DFT results

formula  symmetry  system  expt.  functional  remark  result
aluminum tantalate (AlTaO4)  P21/c, no. 14  -  -  DFT (r2SCAN)  -  average second-order on-site IFC of Al atoms 254 N/m; average second-order on-site IFC of Ta atoms 500 N/m; average second-order on-site IFC of O atoms 257 N/m
Mo2Gd2O7  I41/a, no. 88  -  Mo2Gd2O7 (cubic pyrochlore, Fd-3m): saturation moment per atom = 1.436 μB (powder, 2.5 K, magnetisation)  r2SCAN+U  -  total magnetic moment per atom 1.64 μB per atom
ZrOHI  R-3m, no. 166  -  -  rVV10  -  lowest Γ-point phonon frequency excluding acoustic modes (imaginary reported as negative) 53.37 cm-1
K3HoP2O8  P21/m, no. 11  at 600 K  -  DFT (r2SCAN)  -  frequency at 50% cumulative lattice thermal conductivity for 100 nm grains 55 cm-1
orthorhombic Sr2Ge (100) on an orthorhombic SrCaSn (100) substrate  -  -  -  r2SCAN+rVV10  -  separation work 1.46 J/m²; minimum interfacial distance 3.12 Å; interfacial dipole -0.175 eV
MgGeSe3  P21/m, no. 11  -  -  r2SCAN and r2SCAN+rVV10  has imaginary modes  εs 9.8
Cd3Ag2P10  R3m, no. 160  P vacancy defect, site 9b at 0.18 0.82 0.24, in the growth that favours it most  -  r2SCAN with HSE06 band edges  -  E_form at the VBM (q = +1) 0.81 eV; E_form at the VBM (q = 0) 1.69 eV; E_form at the VBM (q = -1) 2.84 eV
fcc Pt (100) on a tetragonal BaTiO3 (100) substrate  -  -  -  r2SCAN+rVV10  this method failed a lab check: work of separation  separation work 2.09 J/m²